GGA-PBEsol run on barium hydride nitride (Ba2NH) (space group R-3m), -0.5% isotropic strain within the (0001) plane finished: volume = 23.1 Å³ per atom [expt.: unstrained Ba2NH (R-3m): volume = 23.97 Å³/atom (293 K, diffraction)]
GGA-PBEsol run on Li2Cd2Zn (space group R-3m) finished: volume = 16.7 Å³ per atom
r²SCAN run on double perovskite LiLa2NbO6 finished: volume = 12.9 Å³ per atom
r2SCAN+rVV10 run on KCrH3 (space group Pm-3m) finished: volume = 11.6 Å³ per atom
r²SCAN run on KTeO2F (space group P1) finished: volume = 18.7 Å³ per atom
r2SCAN+rVV10 run on SrCaCu4S4 (space group P2_1/m) finished: volume = 17.2 Å³ per atom
PBE0 run on alpha-quartz silicon dioxide (space group P3_221) finished: volume = 13.1 Å³ per atom [expt.: volume = 12.58 Å³/atom (diffraction)]
PW91 run on AlBNP (space group P3m1) finished: volume = 11.8 Å³ per atom
r²SCAN run on barium titanium oxide (BaTiO3) (space group I4cm) finished: volume = 13.0 Å³ per atom [expt.: BaTiO3 (R3m): volume = 12.84 Å³/atom (diffraction)]
r²SCAN run on CaY3Te4 (space group Pm-3m) finished: volume = 29.8 Å³ per atom
r²SCAN run on BaCuF5 (space group C2/c) finished: volume = 14.4 Å³ per atom
r2SCAN+rVV10 run on Y2Ga3Ge3 (space group Amm2) finished: volume = 20.7 Å³ per atom
GGA-PBE run on NaCl-type barium monoselenide finished: volume = 37.2 Å³ per atom [expt.: volume = 35.94 Å³/atom (diffraction)]
r²SCAN run on UPtAs (space group Cc) finished: volume = 21.4 Å³ per atom
r²SCAN run on Tl2Pd3S4 (space group Fmmm) finished: volume = 22.7 Å³ per atom
PET-OMAD-S (machine-learned potential) run on MgCNi3 (space group Pm-3m), at 6 GPa finished: volume = 10.4 Å³ per atom
GGA-PBE run on ScAgSn (space group Ima2) finished: volume = 21.6 Å³ per atom [expt.: volume = 20.96 Å³/atom (293 K, diffraction)]
PET-OMAD-S+D3(BJ) (machine-learned potential) run on GaAl2As3 (space group I-4m2) finished: volume = 22.2 Å³ per atom
GGA-PBE run on carobbiite (potassium fluoride) finished: volume = 19.9 Å³ per atom [expt.: volume = 19.11 Å³/atom (diffraction)]
r2SCAN+rVV10 run on W3TeSe5 (space group Cmc21) finished: volume = 21.6 Å³ per atom
GGA-PBE run on manganese ditelluride (MnTe2) (space group Fd-3m) finished: volume = 27.1 Å³ per atom [expt.: MnTe2 (Pa-3): volume = 27.89 Å³/atom (diffraction)]
r²SCAN run on LiZnGa (space group P-6m2) finished: volume = 15.6 Å³ per atom
vdW-DF run on wurtzite ZnS (space group P63mc), -1% uniaxial strain along [0001] finished: volume = 21.6 Å³ per atom [expt.: unstrained ZnS (P63mc): volume = 19.81 Å³/atom (diffraction)]
GGA-PBEsol run on Sc2AlN3 (space group I4/mmm) finished: volume = 10.4 Å³ per atom